First-principles data

Calculations on Ti6VGa (space group Amm2) with DFT-r2SCAN yield a plasma frequency of 1.61 eV, a rms Fermi velocity of 1.47 ×10⁵ m/s, a resistivity times mean free path of 31.0 ×10⁻¹⁶ Ω m², a lowest plasma frequency of 1.32 eV, a highest plasma frequency of 1.85 eV and a resistivity times mean free path along best axis of 23.1 ×10⁻¹⁶ Ω m².
Calculations on GaPd<sub>4</sub>Sb<sub>3</sub>Sr<sub>2</sub> (space group P-4m2) with DFT-r2SCAN yield a plasma frequency of 4.66 eV, a rms Fermi velocity of 5.91 ×10⁵ m/s, a resistivity times mean free path of 14.1 ×10⁻¹⁶ Ω m², a lowest plasma frequency of 3.74 eV, a highest plasma frequency of 5.06 eV and a resistivity times mean free path along best axis of 12.0 ×10⁻¹⁶ Ω m².
Calculations on B<sub>2</sub>Fe<sub>5</sub>Sc<sub>2</sub>Zn (space group P4/mbm) with DFT-r2SCAN yield a plasma frequency of 3.34 eV, a rms Fermi velocity of 3.25 ×10⁵ m/s, a resistivity times mean free path of 16.9 ×10⁻¹⁶ Ω m², a lowest plasma frequency of 2.35 eV, a highest plasma frequency of 4.73 eV and a resistivity times mean free path along best axis of 9.21 ×10⁻¹⁶ Ω m².
With DFT-r2SCAN, we obtain for Pd5Te (space group Cmmm) a plasma frequency of 3.94 eV, a rms Fermi velocity of 3.94 ×10⁵ m/s, a resistivity times mean free path of 13.7 ×10⁻¹⁶ Ω m², a lowest plasma frequency of 3.28 eV, a highest plasma frequency of 4.45 eV and a resistivity times mean free path along best axis of 10.7 ×10⁻¹⁶ Ω m².
With DFT-r2SCAN, we obtain for Zr9S2 (space group I41/amd) a plasma frequency of 1.27 eV, a rms Fermi velocity of 1.19 ×10⁵ m/s, a resistivity times mean free path of 39.3 ×10⁻¹⁶ Ω m², a lowest plasma frequency of 1.25 eV, a highest plasma frequency of 1.31 eV and a resistivity times mean free path along best axis of 37.3 ×10⁻¹⁶ Ω m².
In the lab, CrO2Pd (R-3m) shows a plasma energy of 4.34 eV (single crystal, in the basal plane, 295 K, spectroscopic ellipsometry). With r2SCAN+U, we obtain for CrO<sub>2</sub>Pd (space group R-3m) a plasma frequency of 3.55 eV, a rms Fermi velocity of 6.69 ×10⁵ m/s, a resistivity times mean free path of 26.5 ×10⁻¹⁶ Ω m², a lowest plasma frequency of 0.60 eV, a highest plasma frequency of 4.33 eV and a resistivity times mean free path along best axis of 17.9 ×10⁻¹⁶ Ω m².
With DFT-r2SCAN, we obtain for Cu<sub>2</sub>InZr<sub>2</sub> (space group P4<sub>2</sub>/mnm) a plasma frequency of 1.81 eV, a rms Fermi velocity of 2.41 ×10⁵ m/s, a resistivity times mean free path of 40.7 ×10⁻¹⁶ Ω m², a lowest plasma frequency of 1.77 eV, a highest plasma frequency of 1.83 eV and a resistivity times mean free path along best axis of 38.5 ×10⁻¹⁶ Ω m².
With DFT-r2SCAN, we obtain for Al<sub>2</sub>CaZn<sub>9</sub> (space group I4<sub>1</sub>/amd) a plasma frequency of 4.39 eV, a rms Fermi velocity of 6.73 ×10⁵ m/s, a resistivity times mean free path of 18.3 ×10⁻¹⁶ Ω m², a lowest plasma frequency of 3.92 eV, a highest plasma frequency of 5.19 eV and a resistivity times mean free path along best axis of 13.6 ×10⁻¹⁶ Ω m².
With DFT-r2SCAN, we obtain for Cu<sub>4</sub>Ga<sub>2</sub>Hf<sub>3</sub> (space group C2/m) a plasma frequency of 3.43 eV, a rms Fermi velocity of 3.68 ×10⁵ m/s, a resistivity times mean free path of 16.5 ×10⁻¹⁶ Ω m², a lowest plasma frequency of 2.99 eV, a highest plasma frequency of 3.81 eV and a resistivity times mean free path along best axis of 13.3 ×10⁻¹⁶ Ω m².
Calculations on Cu3Al (space group Immm) with DFT-r2SCAN yield a plasma frequency of 8.58 eV, a rms Fermi velocity of 10.6 ×10⁵ m/s, a resistivity times mean free path of 7.40 ×10⁻¹⁶ Ω m², a lowest plasma frequency of 8.16 eV, a highest plasma frequency of 8.83 eV and a resistivity times mean free path along best axis of 7.20 ×10⁻¹⁶ Ω m².
Calculations on PRhRu (space group F-43m) with DFT-r2SCAN yield a plasma frequency of 7.48 eV, a rms Fermi velocity of 5.66 ×10⁵ m/s and a resistivity times mean free path of 5.72 ×10⁻¹⁶ Ω m².
Calculations on C<sub>4</sub>GdMo<sub>4</sub> (space group I4/m) with DFT-r2SCAN yield a plasma frequency of 3.36 eV, a rms Fermi velocity of 3.28 ×10⁵ m/s, a resistivity times mean free path of 15.4 ×10⁻¹⁶ Ω m², a lowest plasma frequency of 2.98 eV, a highest plasma frequency of 4.02 eV and a resistivity times mean free path along best axis of 11.4 ×10⁻¹⁶ Ω m².
Calculations on Fe<sub>2</sub>HfSc (space group Fm-3m) with DFT-r2SCAN yield a plasma frequency of 3.56 eV, a rms Fermi velocity of 2.60 ×10⁵ m/s and a resistivity times mean free path of 11.1 ×10⁻¹⁶ Ω m².
With DFT-r2SCAN, we obtain for NiTi<sub>2</sub>Zr (space group Cmcm) a plasma frequency of 3.00 eV, a rms Fermi velocity of 3.11 ×10⁵ m/s, a resistivity times mean free path of 18.3 ×10⁻¹⁶ Ω m², a lowest plasma frequency of 2.26 eV, a highest plasma frequency of 3.40 eV and a resistivity times mean free path along best axis of 15.4 ×10⁻¹⁶ Ω m².
Calculations on AlAu<sub>4</sub>Ti<sub>3</sub> (space group I4/mmm) with DFT-r2SCAN yield a plasma frequency of 3.76 eV, a rms Fermi velocity of 4.74 ×10⁵ m/s, a resistivity times mean free path of 17.7 ×10⁻¹⁶ Ω m², a lowest plasma frequency of 1.46 eV, a highest plasma frequency of 4.49 eV and a resistivity times mean free path along best axis of 12.8 ×10⁻¹⁶ Ω m².
Calculations on Hf<sub>3</sub>MgN<sub>4</sub> (space group Pm-3m) with DFT-r2SCAN yield a plasma frequency of 6.71 eV, a rms Fermi velocity of 11.7 ×10⁵ m/s and a resistivity times mean free path of 12.8 ×10⁻¹⁶ Ω m².
With DFT-r2SCAN, we obtain for In<sub>7</sub>Pt<sub>2</sub>Pu (space group I4/mmm) a plasma frequency of 3.23 eV, a rms Fermi velocity of 3.60 ×10⁵ m/s, a resistivity times mean free path of 19.7 ×10⁻¹⁶ Ω m², a lowest plasma frequency of 2.43 eV, a highest plasma frequency of 3.56 eV and a resistivity times mean free path along best axis of 17.0 ×10⁻¹⁶ Ω m².
Calculations on B<sub>7</sub>RuY<sub>3</sub> (space group Cmcm) with DFT-r2SCAN yield a plasma frequency of 1.51 eV, a rms Fermi velocity of 2.04 ×10⁵ m/s, a resistivity times mean free path of 59.4 ×10⁻¹⁶ Ω m², a lowest plasma frequency of 1.45 eV, a highest plasma frequency of 1.54 eV and a resistivity times mean free path along best axis of 53.6 ×10⁻¹⁶ Ω m².
Calculations on Mg3AuZn2 (space group Cmmm) with DFT-r2SCAN yield a plasma frequency of 8.00 eV, a rms Fermi velocity of 12.3 ×10⁵ m/s, a resistivity times mean free path of 9.86 ×10⁻¹⁶ Ω m², a lowest plasma frequency of 7.97 eV, a highest plasma frequency of 8.04 eV and a resistivity times mean free path along best axis of 9.74 ×10⁻¹⁶ Ω m².
With DFT-r2SCAN, we obtain for Al<sub>3</sub>AuSn<sub>2</sub>Y<sub>3</sub> (space group P-62m) a plasma frequency of 3.56 eV, a rms Fermi velocity of 5.04 ×10⁵ m/s, a resistivity times mean free path of 20.4 ×10⁻¹⁶ Ω m², a lowest plasma frequency of 2.86 eV, a highest plasma frequency of 3.87 eV and a resistivity times mean free path along best axis of 17.6 ×10⁻¹⁶ Ω m².
Calculations on InRh<sub>5</sub>Y<sub>6</sub> (space group Immm) with DFT-r2SCAN yield a plasma frequency of 4.51 eV, a rms Fermi velocity of 5.46 ×10⁵ m/s, a resistivity times mean free path of 13.9 ×10⁻¹⁶ Ω m², a lowest plasma frequency of 4.43 eV, a highest plasma frequency of 4.65 eV and a resistivity times mean free path along best axis of 13.6 ×10⁻¹⁶ Ω m².
With DFT-r2SCAN, we obtain for C14 VBe2 (space group P63/mmc) a plasma frequency of 2.87 eV, a rms Fermi velocity of 2.38 ×10⁵ m/s, a resistivity times mean free path of 15.4 ×10⁻¹⁶ Ω m², a lowest plasma frequency of 2.76 eV, a highest plasma frequency of 2.92 eV and a resistivity times mean free path along best axis of 14.3 ×10⁻¹⁶ Ω m².
Calculations on Pd<sub>3</sub>PtZn<sub>6</sub> (space group P2<sub>1</sub>/m) with DFT-r2SCAN yield a plasma frequency of 5.83 eV, a rms Fermi velocity of 8.09 ×10⁵ m/s, a resistivity times mean free path of 12.5 ×10⁻¹⁶ Ω m², a lowest plasma frequency of 4.05 eV, a highest plasma frequency of 7.37 eV and a resistivity times mean free path along best axis of 8.10 ×10⁻¹⁶ Ω m².
Calculations on MgPd<sub>2</sub>Tb<sub>2</sub> (space group P4/mbm) with DFT-r2SCAN yield a plasma frequency of 3.81 eV, a rms Fermi velocity of 4.14 ×10⁵ m/s, a resistivity times mean free path of 15.6 ×10⁻¹⁶ Ω m², a lowest plasma frequency of 3.29 eV, a highest plasma frequency of 4.04 eV and a resistivity times mean free path along best axis of 15.3 ×10⁻¹⁶ Ω m².